Simulation summary

C5H3ClCuN2O2 in Pc, #7 was studied in HSE06, where its highest Cu on-site moment magnitude within atom-centered spheres equals 0.72 μ_B.

Within r2SCAN, Sr2IrAu3Ga4 in P-4m2, #115 is found to have an average atomic basin volume of strontium from Bader analysis of 18.2 Å3, an average atomic basin volume of iridium from Bader analysis of 24.6 Å3, an average atomic basin volume of gold from Bader analysis of 26.4 Å3 and an average atomic basin volume of gallium from Bader analysis of 16.2 Å3.

orthorhombic FeAlO3 was studied in r²SCAN+U, where its net spin moment equals 0.00 μ_B/atom. In experiments on it, the saturation moment per atom is 0.08 μB (orthorhombic, powder, approximate, spontaneous magnetization per Fe).

NiSc3O6 in Ibca was studied in r²SCAN+U, where its theoretical density equals 4.23 g/cm³ and its formation energy with respect to competing phases equals 77 meV/atom.

Within r2SCAN, Ti3Ge in I-4 is found to have a Ti 3d partial density of states at the Fermi level per eV per Ti atom of 0.96, a Ge 4s partial density of states at the Fermi level per eV per Ge atom of 0.011 and a Ge 4p partial density of states at the Fermi level per eV per Ge atom of 0.11.

Within r2SCAN, the (100) surface of TlCuF6 in Fm-3m is found to have a surface energy σ of 0.57 J m⁻².

Within r2SCAN, CuRhGeS4 in Imma is found to have a vib. free energy (50 K) of 45 meV/atom, a vib. free energy (100 K) of 43 meV/atom, a vib. free energy (200 K) of 31 meV/atom, a vib. free energy (298 K) of 10 meV/atom, a vib. free energy (600 K) of -96 meV/atom and a vib. free energy (1000 K) of -295 meV/atom.

Within r²SCAN+rVV10, Ga2TeSeS in Cc, #9 is found to have a distance to the convex hull of 45 meV/atom, a cohesive energy of 3.47 eV/atom, a theoretical density of 4.74 g/cm³ and an E_form (SOC) of -0.596 eV/atom.

CuNbO3(110) on top of hexagonal CdS(10-10) was studied in r²SCAN+rVV10, where its work of interfacial separation equals 0.654 J m⁻², its shortest interatomic distance across the interface equals 2.29 Å and its interfacial dipole energy equals -0.176 eV.

Sc4CSeS2 in P2/m was studied in r2SCAN, where its wavelength of the dip in reflectivity equals 650 nm and its R_min at the reflectivity dip equals 21 %.

MgCo3(P2O7)2 in P21/c was studied in r²SCAN+U, where its electric field gradient Vzz at Mg equals 2.26 ×10²¹ V/m², its ηQ(Mg) equals 0.05, its magnitude of the Mg quadrupole coupling constant equals 10.9 MHz and its highest-frequency Mg NQR line equals 3.26 MHz.

Within PBEsol, K in Im-3m (-1% biaxial strain in the (001) plane) is found to have a V/N of 70.5 Å³/atom. In the lab, unstrained K (Im-3m) shows a volume of 71.77 Å³/atom (66 K, diffraction).

Within HSE06, holes trapped by the film itself in a-Al18.18O63.64Zr18.18 (average over sites) (remark: this method missed its lab check; a learned potential made the glass; only 2 of 6 sites gave a value) is found to have a vertical trap level above the valence band edge for q = +2 → +1 of 4.97 eV and a vertical transition level (+2 → +1), depth below the conduction band minimum of 0.29 eV.

Nb2V3Al in R-3m, #166 (under biaxial strain of +2.4% in the (11-20) plane, other dimensions fixed) was studied in r2SCAN, where its average nearest-neighbor distance ⟨dNN⟩ equals 2.646 Å, its shortest Nb–X distance (X in the first shell) equals 2.909 Å and its longest Nb–neighbour distance in the first coordination sphere equals 3.363 Å.

Within r²SCAN with spin–orbit coupling, Ag3AsSe4 in I-42m, #121 (remark: The undoped crystal's own electrons and holes change the coefficient by 10 μV/K or more up to 10¹⁹ per cm³ at 300 K, up to 10²⁰ at 600 K and up to 10²⁰ at 900 K, and the second set's often at heavier doping and lower temperature too. Those values, of which some even have their sign reversed, hang on the gap, and on giving electrons and holes the same relaxation time. r2SCAN usually makes a gap too narrow. HSE06 gives these bands a gap of 0.56 eV) is found to have a ni at 300 K of 9.2e+17 cm⁻³, a ni at 600 K of 6.5e+18 cm⁻³ and a ni at 900 K of 2.9e+19 cm⁻³.

BaCoPuO5 in C2/c, #15 was studied in r²SCAN+U, where its width of the fully spin-polarized energy window below the VBM equals 0.10 eV and its energy separation between the spin-up and spin-down conduction band minima equals 0.86 eV.

Within r²SCAN+rVV10 shifted to the HSE06 gap, Cs2Pr2NpSe6 in C2/m (remark: 4f levels left out) is found to have a calculated absorption threshold measured from the band-gap energy of 0.21 eV, a direct optical absorption onset E_onset at 10 μm⁻¹ of 3.04 eV, a direct optical absorption coefficient α at λ = 589 nm of 0.00 per μm and an ideal PCE at 0.5 μm absorber thickness (direct transitions only) of 9.1 %.

Y3CrSe6 in Pnnm, #58 was studied in r2SCAN, where its formation energy from the elements equals -1.83 eV/atom.

Within HSE06, As on Se's site in In6Se7 in P21/m (site 2e at 0.24 0.25 0.23) is found to have a (0/−) acceptor level above the valence band of 0.00 eV and a (0/−) acceptor level below the conduction band of 0.31 eV.

WMo2O6 in P4_2/mnm, #136 was studied in r²SCAN+U, where its W RMS displacement per axis at 298 K equals 0.055 Å, its Mo RMS displacement per axis at 298 K equals 0.057 Å and its O RMS displacement per axis at 298 K equals 0.076 Å.

Within r2SCAN, the Ta3WRu(150) surface in Cmcm, #63 is found to have a work function of 3.95 eV.

Within r2SCAN, La3CdAlS7 in P6_3, #173 (at 300 kelvin) is found to have a phonon thermal conductivity in the a direction inside one 100 nm grain of 0.98 W/m-K, a κL ∥ b (within one 100 nm grain) of 0.98 W/m-K and a lattice contribution to the thermal conductivity along c within one grain of size 100 nm of 1.5 W/m-K.

Within r2SCAN, TaTi2Al4 in I4/mmm, #139 is found to have a V/N of 16.2 Å³/atom.

Si-site Ti paired with C-site Cl in 4H-SiC was studied in HSE06, where its total spin moment for q = +3 equals 0 μ_B and its total spin moment for q = +2 equals 1 μ_B.